At the r²SCAN with HSE06 band edges level, Hf on the Ba site in rhombohedral BaHf(BO₃)₂ in R3̄c shows a 300 K emission peak width (FWHM) for capture of a VBM hole by the +1 charge state of 0.76 eV. At the r²SCAN and r²SCAN+rVV10 level, orthorhombic NO₃Br in P2₁2₁2₁ shows a static relative permittivity of 13.8. At the r²SCAN+U level, orthorhombic Sr₂YGaCr₂O₇ in Ima2 shows a mean atomic volume of 13.3 Å3/atom. At the vdW-DF-C09 level, tetragonal Pb₂GeO₄ in I4/mmm shows a mean atomic volume of 13.8 Å3/atom. According to r²SCAN+U, trigonal NaLiWCl₆ in P3̄1c has an effective mass of conduction electrons within the a–b plane of 9.1 m_e and an electron effective mass along [001] of 3.5 m_e. At the r2SCAN level, hexagonal CaGaSn in P6₃/mmc shows a highest phonon energy ħω_max of 28 meV. According to r²SCAN+U, monoclinic LaVF₅ in C2/c has a magnetic polarization J of 0.30 T. According to MACE-MPA-0 (machine-learned potential), rhombohedral Sr₂PtAl in R3m has a stiffness matrix element C44 of 7.23 GPa, an isotropic Poisson ratio (VRH) of 0.327, a speed of sound (longitudinal, polycrystalline) of 2.723 km s⁻¹, a S-wave velocity of the polycrystalline material of 1.381 km s⁻¹ and a Debye temperature from elastic constants of 142.2 K. According to r²SCAN+U shifted to the HSE06 gap, tetragonal CH₃CeO₇S in P4₁ has a refractive index at 589 nm (E ⊥ c) of 1.63 and a RI at 589 nm (along c) of 1.61. According to r2SCAN, cubic Ti₂IrCu in Fm3̄m has an optical reflectivity R at 450 nm of 47 %, an optical reflectivity R at 550 nm of 42 %, an optical reflectivity R at 633 nm of 38 % and an optical reflectivity R at 650 nm of 43 %. At the HSE06 level, trigonal RbPbSbBr₆ in P312 shows a theoretical electronic band gap of 3.39 eV. According to r2SCAN, monoclinic ordered AgGa₁.₅Al₁.₅ in C2/m has an optical reflectivity R at 450 nm of 83 %, an optical reflectivity R at 550 nm of 81 %, an optical reflectivity R at 633 nm of 82 % and an optical reflectivity R at 650 nm of 82 %. At the r2SCAN level, monoclinic Co₂Rh₃ in C2/m shows an imaginary dielectric function ε2 (interband only) at 0.5 eV of 162, an imaginary dielectric function ε2 (interband only) at 0.75 eV of 94, an imaginary dielectric function ε2 (interband only) at 1 eV of 76, an imaginary dielectric function ε2 (interband only) at 1.25 eV of 58, an imaginary dielectric function ε2 (interband only) at 1.5 eV of 47 and an imaginary dielectric function ε2 (interband only) at 2 eV of 29. At the r2SCAN level, Zn2SiO4 in I-42m (at 600 K) shows a lattice thermal conductivity of 8.7 W/m·K, a lattice thermal conductivity without isotope scattering of 8.9 W/m·K, a lattice thermal conductivity including grain-boundary scattering (100 nm grains) of 5.2 W/m·K, a thermal diffusivity due to phonons of 2.9 mm²/s, a constant-volume volumetric heat capacity ρc_v of 3.01 MJ/(m³ K) and a heat-capacity-weighted anharmonic linewidth (% of frequency) of 3.0. At the HSE06 level, a tetragonal AlInAs₂(001) [zincblende (100)]/cubic CdSe(100) junction, fit 4 (remark: not checked against measurements) shows a hole barrier from the film into the substrate of 0.43 eV and an electron barrier from the substrate into the film of 0.45 eV. At the r²SCAN+U level, trigonal InVF₆ in P3̄1c shows a Weiss temperature θW of -0.42 K. According to PBEsol, orthorhombic CuCrO₂ in Cmcm (under an applied pressure of 4.5 GPa) has a mean atomic volume of 10.1 Å3/atom. Experimentally, CuCrO2 (R-3m) at ambient pressure has a volume of 10.91 Å³/atom (diffraction). According to r2SCAN, orthorhombic CaInGa₆ in Pmm2 has a real part of the dielectric function at 633 nm of -21 and an optical dielectric constant (imaginary part, 633 nm) of 33. According to r2SCAN, CeTiO4 in P2/c has an effective mass of electrons of 11.00 m_e. According to r2SCAN, defect chalcopyrite HgGa₂S₄ has a formation energy of -0.68 eV per atom. At the r2SCAN level, tetragonal YBi(AsO₄)₂ in I4̄m2 shows a single-crystal elastic constant C11 of 227 GPa, a single-crystal elastic constant C12 of 41.4 GPa, a single-crystal elastic constant C13 of 91.7 GPa, a single-crystal elastic constant C33 of 309 GPa, a single-crystal elastic constant C44 of 50.6 GPa and a single-crystal elastic constant C66 of 13.5 GPa. At the r²SCAN+rVV10 level, trigonal Sr₃La₂Pt₄Zn₂ in P3̄m1 shows a Zn quadrupolar coupling magnitude of 27.7 MHz and a highest pure quadrupole resonance frequency of zinc of 8.30 MHz. At the r2SCAN level, LuInSe2 in Amm2 shows a mean atomic volume of 23.6 Å3/atom. According to r2SCAN, CdSiAsP in I212121 has an As quadrupolar coupling magnitude of 93.2 MHz, a highest pure quadrupole resonance frequency of arsenic of 52.4 MHz, a Vzz(P) of -5.52 ×10²¹ V/m² and a phosphorus electric field gradient (EFG) asymmetry parameter of 0.74.